According to mBJ, Ag2HgGeS2Te2 (C2) (-1.5% uniaxial strain along [010]) has a theoretical E_g^dir of 0.668 eV. At the mBEEF level, Pb3Cd2S3Te2 (R3m) (+3% uniaxial strain along [1-100]) shows a theoretical E_g^dir of 1.307 eV. At the DD-r2SCANH level, C6F4Br2 (P21/c) (on the lattice of C6F4I2) shows a theoretical E_g^dir of 6.506 eV. At the vdW-DF3-opt1 level, yavapaiite-type SrGeP2O8 (C2/m) shows a theoretical E_g^dir of 4.274 eV. At the HSE06+D3 level, C5H3I2N (Fmm2) (at 1 GPa) shows a theoretical E_g^dir of 4.386 eV and a harmonic mean of the directional hole effective masses of 0.911 m_0. At the LDA level, SiO2 (silicon(IV) oxide) (Ia-3d) shows a theoretical E_g^dir of 5.567 eV. As measured, SiO2 (P42/mnm) has an optical gap of 8.75 eV (single crystal, 290 K, optical absorption threshold). According to HSE06, TiGeP2O (Cc) has a theoretical E_g^dir of 1.575 eV. According to HSE06@PBE, Rb2PtF6 (rubidium hexafluoroplatinate(IV)) (Fm-3m) has a theoretical E_g^dir of 4.892 eV. At the LDA level, HfSnPtSe6 (R3) (+2.4% biaxial strain in the (0001) plane) shows a theoretical E_g^dir of 0.666 eV. According to HISS+SOC, cubic barium zirconium oxide (Pm-3m) (+4.5% shear strain between [110] and [001]) has a theoretical E_g^dir of 5.490 eV. In the lab, unstrained BaZrO3 (cubic perovskite, Pm-3m) shows a smallest direct gap of 4.89 eV (UV-visible transmittance). At the rSCAN level, Sc2InAlN4 (C2/m) (-0.8% uniaxial strain along [100]) shows a theoretical E_g^dir of 2.244 eV. According to HSEsol, a sheet of Hf3TiS5Se3 (Cm) (2 layers) has a theoretical E_g^dir of 1.098 eV. At the rev-vdW-DF2 level, K2Ba2BiSb (P-4m2) (-2.25% biaxial strain in the (100) plane, other dimensions held) shows a theoretical E_g^dir of 0.936 eV. According to mTASK, ordered Sc0.5In0.5N (P4/nmm) (+1.5% biaxial strain in the (001) plane, other dimensions held) has a theoretical E_g^dir of 1.647 eV. At the DD-r2SCANH level, K3TaSeTe3 (R3m) (+2.4% uniaxial strain along [1-100], other dimensions held) shows a theoretical E_g^dir of 2.825 eV. At the HSE06 level, Ba2BN2Br (R-3m) (on the lattice of Ba2BN2Cl) shows a theoretical E_g^dir of 4.041 eV. According to r2SCAN+D3(BJ), Y2O3 (yttrium sesquioxide) (P63/mmc) has a theoretical E_g^dir of 3.955 eV. Experimentally, Y2O3 (Ia-3) has a band gap of 5.5 eV. According to HSE06, gahnite (zinc aluminate) (-1% biaxial strain in the (110) plane) has a theoretical E_g^dir of 6.034 eV. According to HSE06, SnHg3Se4 (I-42m) (+2% uniaxial strain along [100], other dimensions held) has a theoretical E_g^dir of 1.606 eV, a strain-induced change in total energy of 2.053 meV/atom and a uniaxial tensile stress (negative in compression) of 1.054 GPa. At the HSE06 level, MgCd2Zn3S6 (P31m) shows a theoretical E_g^dir of 2.940 eV. According to PBEsol, KTaO3 (R-3) has a theoretical E_g^dir of 4.702 eV. Experimentally, KTaO3 (Pm-3m) has a smallest direct gap of 4.35 eV (single crystal, spectroscopic ellipsometry). At the r²SCAN level, Li4Sr4Bi3Sb (I4mm) (+0.75% uniaxial strain along [100]) shows a theoretical E_g^dir of 1.050 eV. According to HSE06, 2H-BaNiO3 (P63/mmc) (-1.5% biaxial strain in the (10-10) plane) has a theoretical E_g^dir of 3.161 eV. At the HSE06 level, In3GaP3As (Cm) (-2.4% biaxial strain in the (001) plane) shows a theoretical E_g^dir of 1.166 eV, a strain-induced change in total energy of 11.30 meV/atom and an average in-plane normal stress (+ tensile, − compressive) of -3.097 GPa.